Computed values

| Crystal | Symmetry | System | Method | Remark | Result | experiment |
|---|---|---|---|---|---|---|
| GeIn₃Na₂ | Cm, No. 8 | - | r2SCAN | - | ρ × λ (worst axis) 36.3 ×10⁻¹⁶ Ω m² | - |
| Ac(CN2)Cl | P21/m | - | r²SCAN shifted to the HSE06 gap | - | refractive index in the long-wavelength limit 2.00; electronic contribution to the dielectric constant 4.02; n(589 nm) 2.05; birefringence Δn at long wavelengths 0.395; birefringence Δn at 589 nm 0.434; Abbe value 34 | - |
| NbReSi | Ima2, No. 46 | - | r2SCAN | - | theoretical band gap including spin-orbit coupling 0.00 eV | band gap = 0 eV (a metal, no gap) |
| Au₂CaSi₂ | I4/mmm, No. 139 | - | r2SCAN | - | partial DOS of Ca 3d states at EF per eV and Ca atom 0.23; partial DOS of Au 5d states at EF per eV and Au atom 0.096; partial DOS of Si 3p states at EF per eV and Si atom 0.30 | - |
| AlLa₅Zn₂ | I4/mcm, No. 140 | - | r2SCAN | - | ρ × λ (worst axis) 25.5 ×10⁻¹⁶ Ω m²; spin polarisation of the current 3 % | - |
| Ru2PdPt9 | P4/mmm | - | r2SCAN | - | electronic density of states N(EF) with SO coupling 1.22 per eV per atom | - |
| Cd(CH₄N₂S)₂(SCN)₂ | P1̄, No. 2 | - | r²SCAN+rVV10 | - | nearest-neighbour bond length d(N–H) 1.01 Å; nearest-neighbour bond length d(C–N) 1.18 Å; nearest-neighbour bond length d(C–S) 1.62 Å; nearest-neighbour bond length d(Cd–N) 2.27 Å | - |
| Ge₂SSe | P2₁/m, No. 11 | H at an interstitial site (Hᵢ), defect formation energy minimized over growth conditions | r²SCAN+rVV10 with HSE06 band edges | - | defect formation energy of the +1 charge state for EF at the valence band edge 0.90 eV; defect formation energy of the 0 charge state for EF at the valence band edge 2.12 eV; defect formation energy of the -1 charge state for EF at the valence band edge 2.38 eV | - |
| AuOTi₂ | Cmcm, No. 63 | - | r2SCAN | - | average Bader volume per Ti atom 10.6 Å^3; average Bader volume per Au atom 21.8 Å^3; average Bader volume per O atom 10.2 Å^3 | - |
| CaMg3Se4 | Cm | at 1 GPa | r2SCAN | - | longest Mg bond length in the first coordination shell 2.798 Å; relative volume change -9.086 % | - |
| CsLaSTe | R3m, No. 160 | - | r²SCAN+rVV10 | - | E above hull 27 meV atom⁻¹; E_coh 4.60 eV/atom; density 4.82 g/cm3; E_form (SOC) -1.949 eV/atom | - |
| Pd2Au8In | C2/m | - | r2SCAN | - | average interband ε₂ between 800 and 2500 nm 16 | - |
| La3WO7 | P21/m | - | r²SCAN+U | - | mean atomic volume 14.9 Å³/atom | - |
| MnRuNiAl | F-43m | - | SOGGA | doubtful: it includes the strain energy of another functional's geometry | heat of formation -0.31 eV/atom | - |
| orthorhombic Br₃CsPb | - | - | r²SCAN+rVV10 | - | electron effective mass m* 0.39 m₀ | - |
| monoclinic InSe | C2/m, No. 12 | Cl at the Se position (Cl_Se) | r²SCAN+rVV10 with HSE06 band edges | - | (0/+1) CTL below the CBM 0.02 eV | - |
| double perovskite Cl₆Cs₂NaTb | - | - | r²SCAN+rVV10 | - | heat of formation -2.54 eV/atom | - |
| TmPdGa | Pnma | - | r2SCAN | - | EFG tensor eigenvalue Vzz for Pd 11.6 ×10²¹ V/m²; electric field gradient asymmetry η at the palladium nucleus 0.29; modulus of the palladium nuclear quadrupole coupling e²Qq/h 185 MHz; max. NQR freq. (Pd) 54.5 MHz; EFG tensor eigenvalue Vzz for Ga 8.04 ×10²¹ V/m²; electric field gradient asymmetry η at the gallium nucleus 0.14 | - |
| CuTi₃ | Pm3̄n, No. 223 | fixed Ti₃Pd cell | AM05 | - | DOS within ~0.2 eV of EF 1.333 states/eV per atom | - |
| Pu₂Rb₃Se₆U | C2/m, No. 12 | - | r²SCAN+rVV10 | - | nearest-neighbour bond length d(U–Se) 2.94 Å; nearest-neighbour bond length d(Pu–Se) 2.95 Å; nearest-neighbour bond length d(Rb–Se) 3.43 Å | - |
| Sr2Hf7O16 | R-3 | holes | r²SCAN + SOC | - | (S²σ/τ)_max at T = 300 K 6.6 ×10¹⁰ W/(m K² s); (S²σ/τ)_max at T = 600 K 13 ×10¹⁰ W/(m K² s); (S²σ/τ)_max at T = 900 K 16 ×10¹⁰ W/(m K² s) | - |
| Ag₂Ga₅Mg | Pbam, No. 55 | - | r2SCAN | - | partial DOS of Ag 4d states at EF per eV and Ag atom 0.064; partial DOS of Ga 4s states at EF per eV and Ga atom 0.12; partial DOS of Ga 4p states at EF per eV and Ga atom 0.30 | - |
| CrLi₄Pu₃S₈ | R3̄m, No. 166 | - | r2SCAN | - | modulus of the Cr atomic spin moment with SO coupling 3.13 Bohr magnetons; modulus of the Pu atomic spin moment with SO coupling 4.47 Bohr magnetons; net spin moment with SOC 17.55 μB per formula unit | - |
| Fm-3m NiO(100) on Pm-3m BaSnO3(100) | - | - | r²SCAN+rVV10 with HSE06 band edges | - | hole barrier from NiO into BaSnO₃ 1.33 eV; electron barrier from BaSnO₃ into NiO 3.37 eV | - |
| AlIn₂MgSr₂ | Cm, No. 8 | - | r²SCAN+SOC | - | DOS within ~0.4 eV of EF 0.393 states/eV per atom | - |
| Ca2Ag2Al | Immm | - | r2SCAN | - | volume-normalised absorption cross-section of a small spherical particle in water over 400–700 nm 37 μm²/μm³; volume-normalised absorption cross-section of a small spherical particle in water over 700–1350 nm 4.3 μm²/μm³ | - |
| Cl₆InMgU | P3̄1c, No. 163 | - | HSE06 | - | theoretical bandgap energy 3.05 eV | - |
| monoclinic Cu₂GeSe₃ (010) with a tetragonal VNi₃ (112) overlayer | - | - | r²SCAN+rVV10 | this method failed a lab check: work of separation | work per unit area to separate the interface into two free surfaces 2.48 J m⁻² | - |
| Nb₂Ni₂Sn | P4₂/mnm, No. 136 | - | r2SCAN | - | 5p-projected electron count per Sn site in the occupied bands 2.9; barycentre of the filled part of the Sn 5p band referenced to the Fermi energy -4.05 eV | - |
| GaMg₅Zn₄ | P4/mmm, No. 123 | - | r2SCAN | - | energy width ΔE of the hyperbolic window 0.00 eV; average interband ε₂ between 800 and 2500 nm 58 | - |
| GeBi2Sb2Te7 | P3m1 | - | rev-vdW-DF2 | - | mean atomic volume 32.5 Å³/atom | - |
| filled skutterudite Fe₄NdSb₁₂ | - | - | r2SCAN | metallic, and in good metals electrons carry most of the heat | Pugh's ratio B/G 1.27; longitudinal sound velocity vL 4.46 km/s; sound velocity vT (shear mode) 2.76 km/s; average speed of sound 3.05 km/s; Debye temperature 320 K; κL,min 0.69 W m-1 K-1 | - |